Calculated properties

[r2SCAN+rVV10] PdSnSe3 [C2/m], at 300 K: lattice thermal conductivity along the a axis = 1.1 W/(m K), lattice thermal conductivity along the b axis = 14 W/(m K), lattice thermal conductivity along [001] = 0.84 W/(m K)
[r2SCAN+rVV10] ZnGa2Se4(100) covered by Fe(100): shortest interatomic distance across the interface = 2.43 Å, interface dipole = -1.68 eV
[r²SCAN] Pd3Bi2P [Cmcm]: per-atom electron population of the occupied P(3p) states = 3.4, occupied P 3p band center relative to the Fermi level = -4.47 eV
[PBE+D3] mixed-valence perovskite CsAuI3: lattice parameter a = 8.230 Å, cell parameter along the c axis = 12.016 Å; vs experiment: a = 8.284, c = 12.092 Å (297 K, diffraction)
[r2SCAN+rVV10] hafnium molybdate [P-31c]: principal component of the electric field gradient at the molybdenum site = 4.50 ×10²¹ V/m², quadrupole asymmetry parameter for molybdenum = 0.58, absolute value of eQV_zz/h at the molybdenum nucleus = 2.39 MHz, frequency of the uppermost Mo NQR line = 0.678 MHz
[r2SCAN with spin–orbit coupling] chalcopyrite CdGeAs2 [I-42d] (remark: The undoped crystal's own electrons and holes change the coefficient by 10 μV/K or more up to 10¹⁹ per cm³ at 600 K and up to 10¹⁹ at 900 K, and the second set's often at heavier doping and lower temperature too. Those values, of which some even have their sign reversed, hang on the gap, and on giving electrons and holes the same relaxation time. r2SCAN usually makes a gap too narrow. HSE06 gives these bands a gap of 0.52 eV): Seebeck coefficient at zero doping and T = 300 K = -172 μV/K, Seebeck coefficient at zero doping and T = 600 K = -110 μV/K, Seebeck coefficient at zero doping and T = 900 K = -85 μV/K
[HSE] Ba3Ir2O9 [P6_3/mmc]: theoretical minimum direct band gap = 2.25 eV
[r²SCAN] Pd3Au4In [Immm]: formation energy = -0.27 eV atom⁻¹
[HSE06 with spin–orbit coupling] MgSe/ZnxCd1−xSe (x = 0.5625) interface on InP(001): conduction band offset ΔE_c (positive if lower in MgSe) = -0.881 eV, valence band offset ΔE_v (positive if lower in Zn0.5625Cd0.4375Se) = -0.867 eV, theoretical bandgap of MgSe = 3.524 eV, theoretical bandgap of Zn0.5625Cd0.4375Se = 1.776 eV
[r²SCAN] Pt4Ge2Bi3 [C2/m]: avg. Bader vol. (Pt) = 21.9 Å³, avg. Bader vol. (Ge) = 14.6 Å³, avg. Bader vol. (Bi) = 24.9 Å³
[HSE] Na2Ba3Ca5B6N12 [P2/m]: theoretical E_gap = 3.39 eV
[r²SCAN] Sr2Pd3GeSb4 [P-4m2], Sb-121 Mossbauer data: site-averaged isomer shift δ_IS (rel. to InSb) = -0.12 mm/s
[r²SCAN] Rb2ZrCl2F4 [C2/m]: per-atom electron population of the occupied Rb(4p) states = 6.0, occupied Rb 4p band center relative to the valence band maximum = -7.66 eV, per-atom electron population of the occupied Zr(4d) states = 1.6, occupied Zr 4d band center relative to the valence band maximum = -2.74 eV, per-atom electron population of the occupied Cl(3p) states = 5.6, occupied Cl 3p band center relative to the valence band maximum = -0.54 eV
[r2SCAN+rVV10] Rb3ScPu2Te6 [C2/m]: modulus of the Pu atomic spin moment with SO coupling = 4.79 μ_B
[r²SCAN] gallium vanadate [Cc]: ε_∞ = 3.19, frequency of the lowest Γ-point optical mode = 63 cm⁻¹, maximum zone-center phonon frequency with LO-TO splitting = 1013 cm⁻¹
[r²SCAN] AlBNAs [Pmm2]: min. optical phonon freq. at Γ (imag. as negative) = 193.8 cm⁻¹